DFT (r2SCAN) run on MnCoRhGa (F-43m) finished: one-dimensional r.m.s. amplitude of vibration of manganese atoms at 298 K = 0.068 Å, one-dimensional r.m.s. amplitude of vibration of cobalt atoms at 298 K = 0.071 Å, one-dimensional r.m.s. amplitude of vibration of rhodium atoms at 298 K = 0.066 Å, one-dimensional r.m.s. amplitude of vibration of gallium atoms at 298 K = 0.071 Å
DFT (r2SCAN) run on TlGa2F9 (P321) finished: average volume of thallium atoms by Bader partitioning = 15.4 Å³, average volume of gallium atoms by Bader partitioning = 6.4 Å³, average volume of fluorine atoms by Bader partitioning = 13.8 Å³
r²SCAN with hybrid band edges run on amorphous Al1O0.6N0.6 on GaAs (remark: a learned potential made the glass; this method failed its lab check) finished: CBO (insulator relative to the semiconductor) = 1.253 eV, VBO (semiconductor relative to the insulator) = 2.214 eV
hybrid DFT (HSE06) run on ordered Mg₀.₂₅Cd₀.₇₅S (I4̄2m) finished: calculated minimum direct band gap = 2.70 eV
DFT (r2SCAN) run on Ra2YSbO6 (Fm-3m) finished: V/N = 15.5 Å3/atom
HSE06+SOC run on HfP2 (Pnma) finished: thermoelectric power of the undoped crystal at 300 K with density-of-states scattering = -7 uV/K, thermoelectric power of the undoped crystal at 600 K with density-of-states scattering = -4 uV/K, thermoelectric power of the undoped crystal at 900 K with density-of-states scattering = 5 uV/K
DFT (r2SCAN) run on IrTi (P4/mmm) finished: density = 13.41 g/cm^3, ΔE vs. competing phases = 24 meV per atom, cohesive energy E_c = 6.84 eV atom⁻¹, N(E_F) = 0.93 per eV per atom
r²SCAN+rVV10 with HSE06 band edges run on CaCrO₄ (110) on top of GdVO₄ (110), lattice match 2 (remark: 4f levels left out) finished: VBO (film relative to the substrate) = -0.300 eV, CBO (film relative to the substrate) = -1.20 eV
DFT (r2SCAN) run on ZnAg₂ (C2/m) finished: volume-normalised absorption cross-section of a small spherical particle in water over 400–700 nm = 22 μm²/μm³, volume-normalised absorption cross-section of a small spherical particle in water over 700–1350 nm = 1.2 μm²/μm³
DFT (r2SCAN) run on Al₂IrMn (I4/mmm) finished: average volume of manganese atoms by Bader partitioning = 12.9 Å³, average volume of iridium atoms by Bader partitioning = 30.4 Å³, average volume of aluminum atoms by Bader partitioning = 5.7 Å³
r²SCAN+SOC run on alpha-cristobalite GeO2 (P41212), holes finished: Seebeck coefficient S at T = 900 K and doping concentration 1e+18 cm⁻³ = 855 uV/K, Seebeck coefficient S at T = 900 K and doping concentration 1e+19 cm⁻³ = 657 uV/K, Seebeck coefficient S at T = 900 K and doping concentration 1e+20 cm⁻³ = 460 uV/K, Seebeck coefficient S at T = 900 K and doping concentration 1e+21 cm⁻³ = 268 uV/K
r²SCAN+rVV10 run on Ta₀.₇₂Hf₀.₁₅Zr₀.₁₃O₂.₃₆ glass (remark: a learned potential made the glass; this method failed its lab check; its conductivities tend to be low) finished: thermal conductivity at 100 K from Allen-Feldman theory = 0.375 W/m·K, thermal conductivity at 150 K from Allen-Feldman theory = 0.509 W/m·K, thermal conductivity at 200 K from Allen-Feldman theory = 0.606 W/m·K, thermal conductivity at 250 K from Allen-Feldman theory = 0.678 W/m·K, thermal conductivity at 400 K from Allen-Feldman theory = 0.799 W/m·K, thermal conductivity at 500 K from Allen-Feldman theory = 0.840 W/m·K
r²SCAN+SOC run on InTlS (Cmcm) (remark: doubtful: it includes the strain energy of another functional's geometry) finished: ΔH_f = -0.41 eV atom⁻¹
DFT (r2SCAN) run on Al₃BaGe₃ (Pm3̄n) finished: V_zz at the Ba nucleus = 0.00 ×10²¹ V/m², V_zz at the Al nucleus = -1.31 ×10²¹ V/m², asymmetry parameter of the electric field gradient at Al = 0.00, abs(C_Q) for Al = 4.64 MHz, highest ν_NQR(Al) = 1.39 MHz, V_zz at the Ge nucleus = 3.73 ×10²¹ V/m²
DFT (r2SCAN) run on In₃PtRh₂La₃ (P6̄2m) finished: mean net atomic charge of La from Bader analysis = 1.41 e, mean net atomic charge of Rh from Bader analysis = -1.39 e, mean net atomic charge of Pt from Bader analysis = -1.54 e, mean net atomic charge of In from Bader analysis = 0.02 e
MACE-MPA-0 (machine-learned potential) run on Co₂MoTa (Pmmm) finished: ΔH_f = -0.02 eV atom⁻¹
DFT (r2SCAN) run on Bi4Au3O12 (Im-3) finished: L* (CIELAB colour) = 61, a* value = -16, yellowness (b*) = 12, C*_ab = 20
DFT (r2SCAN) run on Na4B2O5 (C2/c) finished: V/N = 11.2 Å3/atom; vs lab value: volume = 11.42 Å³/atom (diffraction)
DFT (r2SCAN) run on W₃Ta₂ (P4/mmm) finished: mean net atomic charge of Ta from Bader analysis = 0.70 e, mean net atomic charge of W from Bader analysis = -0.47 e
r²SCAN+rVV10 run on amorphous Zn65Ga35 oxide (remark: a learned potential made the glass) finished: electronic dielectric constant = 3.92, static dielectric constant = 12.2
r²SCAN+D3(BJ) run on Sb₆S₃Se₂Te₄ (Cm), under 1.5 GPa (remark: without LO-TO splitting) finished: ω_max(Γ) = 252 cm^-1
DFT-PBEsol run on Pd₃YBa₂Sb₄ (C222), Pt_{Pd} defect (4-fold site), 1 of 9 replaced finished: substitution energy E_sub = 0.04 eV
DFT (r2SCAN) run on NbTaLi₂S₄ (P6̄m2) finished: mean net atomic charge of Li from Bader analysis = 0.89 e, mean net atomic charge of Ta from Bader analysis = 1.61 e, mean net atomic charge of Nb from Bader analysis = 1.51 e, mean net atomic charge of S from Bader analysis = -1.23 e
r²SCAN shifted to the HSE06 gap+SOC run on InBiSe₃ (Cmc2₁) finished: refractive index along the a axis at 589 nm = 4.67, refractive index at 589 nm for light polarized along b = 4.36, refractive index n in the crystallographic c direction at λ = 589 nm = 4.12
r²SCAN+rVV10 run on BiInBa₂As (P2₁/m) finished: magnetization M = 0.08 Bohr magnetons per atom
DFT (r2SCAN) run on Ir₆TaTi₅ (Immm) finished: DOS(E_F) = 0.57 per eV per atom
HSE06+D3 run on Cu3TaSe2S2 (Cmm2) finished: ΔH_f = -0.59 eV atom⁻¹
r²SCAN+rVV10 run on Ga(PHS3)(SH) (P1) finished: electron effective mass at 7° from [11̄0] = 1.7 m_0, electron effective mass at 16° from [111̄] = 2.3 m_0, electron effective mass at 22° from [101] = 6.1 m_0
DFT (r2SCAN) run on Ga₃Co₄Ge (R3) finished: V_zz at the Ga nucleus = -6.26 ×10²¹ V/m², asymmetry parameter of the electric field gradient at Ga = 0.15, abs(C_Q) for Ga = 25.9 MHz, highest ν_NQR(Ga) = 13.0 MHz, V_zz at the Ge nucleus = -8.33 ×10²¹ V/m², asymmetry parameter of the electric field gradient at Ge = 0.00
DFT (r2SCAN) run on RuV₂N (P6₃/mmc) finished: V_zz at the V nucleus = -1.68 ×10²¹ V/m², asymmetry parameter of the electric field gradient at V = 0.00, abs(C_Q) for V = 2.11 MHz, highest ν_NQR(V) = 0.452 MHz, V_zz at the Ru nucleus = -4.99 ×10²¹ V/m², asymmetry parameter of the electric field gradient at Ru = 0.00
r²SCAN+D4 run on GaHgLi₂GeSb (P3m1) finished: bulk elastic modulus = 50 GPa
r²SCAN+rVV10 run on (310) InTe₃ surface (Im3̄m) finished: E_vac − E_F = 4.41 eV